Within HISS, WMoIrCo [Pmmm] (+2.4% biaxial strain parallel to (001)) is found to have a cell volume per atom of 14.0 A^3/atom.

a film of F-43m AlP(110) on Fd-3m Si(110) was studied in r²SCAN+rVV10 (remark: this method missed its lab check), where its CBM of AlP relative to Si equals 0.05 eV.

Sr$_{2}$CrO$_{2}$Cl$_{2}$ [I4/mmm] was studied in r²SCAN-L (remark: not the ground state), where its largest atomic spin magnetic moment equals 3.524 μ_B.

Rb2LiUCl6 [Fm-3m] was studied in r²SCAN+U, where its saturation magnetic polarisation J$_{s}$ equals 0.12 T.

Within r²SCAN shifted to the HSE06 gap + SOC, RaIn$_{2}$Po$_{4}$ [I422] is found to have an ordinary-ray index of refraction at a wavelength of 589 nm of 2.99 and a refractive index along the c axis at 589 nm of 3.34.

Within r²SCAN+rVV10, Pb$_{2}$CdS$_{3}$ [Pnma] is found to have a ρ$_{calc}$ of 6.77 g/cc, an energy above the convex hull of competing phases of 61 meV atom⁻¹ and a cohesive energy E$_{c}$ of 3.44 eV/atom.

amorphous As50Se34Te16 was studied in r²SCAN+rVV10 (remark: a learned potential made the glass; its conductivities tend to be high), where its glass-limit thermal conductivity at 300 K from Cahill's formula equals 0.26 W/(m·K), its high-temperature limit of the Cahill-Pohl minimum thermal conductivity equals 0.27 W/(m·K), its longitudinal speed of sound equals 2.23 km s⁻¹ and its v$_{T}$ equals 1.17 km s⁻¹.

Sn$_{4}$SSe$_{2}$Te [R3m] was studied in r2SCAN meta-GGA, where its cell volume per atom equals 28.3 A^3/atom.

Within r²SCAN+rVV10, Rb$_{2}$HgI$_{2}$Cl$_{2}$ [P2$_{1}$/m] is found to have a shortest Hg–Cl bond length of 2.63 Å, a shortest Hg–I bond length of 2.71 Å and a shortest Rb–Cl bond length of 3.26 Å.

Hf$_{3}$PbO$_{8}$ [Immm] (-3% (001) biaxial strain, out-of-plane dimension fixed) was studied in HSE12, where its calculated E$_{g}$ (direct) equals 4.085 eV.

Within r2SCAN meta-GGA, CaAu$_{2}$O$_{4}$ [I4$_{1}$/a] is found to have a net magnetic moment μ of 0.00 μB/atom.

Within r²SCAN+rVV10, GdHg$_{8}$P$_{15}$ [P3m1] (remark: the magnetic order is undecided) is found to have a largest atom-resolved magnetic moment of 6.98 μ_B, a saturation magnetic polarisation J$_{s}$ of 0.15 T, an absolute spin polarisation at the Fermi level of 27 % and a ferromagnetic stabilization energy relative to the lowest competing magnetic order of 0.0 meV per magnetic atom.

Ca$_{2}$(BO$_{3}$)Cl [P2$_{1}$/c] was studied in r2SCAN meta-GGA, where its stiffness matrix element C$_{46}$ equals -9.0 GPa.

CsAuZnSe$_{2}$ [Cmme] was studied in r²SCAN+D4, where its reciprocal of the direction-averaged inverse hole effective mass equals 0.699 m_e.

Within r2SCAN meta-GGA, Ta$_{5}$Rh [Cmmm] is found to have a bulk modulus B of 221 GPa.

Within r²SCAN + SOC, Na$_{2}$SeI$_{6}$ [R-3] is found to have a magnitude of the valence-band spin splitting of 0.00 meV, a valence-band spin-splitting coefficient α of 0.00 eV Å, a magnitude of the conduction-band spin splitting of 0.00 meV and a spin-splitting coefficient α$_{CB}$ of 0.00 eV Å.

Holes in TlBF4 [Pnma] was studied in r²SCAN + SOC, where its peak thermoelectric power factor per relaxation time at 300 K equals 11 ×10¹⁰ W/(m K² s), its peak thermoelectric power factor per relaxation time at 600 K equals 21 ×10¹⁰ W/(m K² s) and its peak thermoelectric power factor per relaxation time at 900 K equals 24 ×10¹⁰ W/(m K² s).

Within r²SCAN+rVV10 with HSE06 band edges, a film of I-42d ZnGeAs$_{2}$(101) on I-42d ZnSiAs$_{2}$(101), lattice match 2 (remark: not checked against measurements) is found to have a VBM of ZnGeAs$_{2}$ relative to ZnSiAs$_{2}$ of 0.27 eV and a CBM of ZnGeAs$_{2}$ relative to ZnSiAs$_{2}$ of -0.41 eV.

V4Mn2Ga3C3 [C2/c] was studied in r2SCAN meta-GGA, where its electric field gradient (EFG) V$_{zz}$ at manganese nuclei equals 1.23 ×10²¹ V/m², its EFG asymmetry (Mn) equals 0.57, its magnitude of C$_{Q}$(Mn) equals 9.83 MHz and its frequency of the uppermost Mn NQR line equals 2.79 MHz.

Within r²SCAN+rVV10, KBr [Pm-3m] is found to have a cell volume per atom of 30.4 A^3/atom. In the lab, KBr (Fm-3m) shows a volume of 35.69 Å³/atom (diffraction).

TlBa$_{5}$I$_{5}$ [C2/m] was studied in r²SCAN+rVV10, where its resistivity–mean free path product along the worst axis equals 320 ×10⁻¹⁶ Ω m².

TaNb$_{2}$C$_{3}$ [C2/m] was studied in r2SCAN meta-GGA, where its stiffness matrix element C$_{46}$ equals 48.2 GPa.

La$_{8}$AsTe$_{4}$S$_{3}$ [R-3m] was studied in r²SCAN+rVV10, where its ε″ (interband, 0.5 eV) equals 87, its ε″ (interband, 0.75 eV) equals 27, its ε″ (interband, 1 eV) equals 27, its ε″ (interband, 1.25 eV) equals 11, its ε″ (interband, 1.5 eV) equals 5.2 and its ε″ (interband, 2 eV) equals 2.4.

An Y vacancy in YSc$_{3}$O$_{6}$ [P2$_{1}$/m] (at the defect's most favorable μ limit) was studied in r²SCAN with HSE06 band edges (remark: further charges may be stable), where its E$_{f}$(q = +1, E$_{F}$ = E$_{VBM}$) equals 4.21 eV, its E$_{f}$(q = 0, E$_{F}$ = E$_{VBM}$) equals 4.88 eV, its E$_{f}$(q = -1, E$_{F}$ = E$_{VBM}$) equals 5.47 eV, its E$_{f}$(q = -2, E$_{F}$ = E$_{VBM}$) equals 6.14 eV and its E$_{f}$(q = -3, E$_{F}$ = E$_{VBM}$) equals 7.45 eV.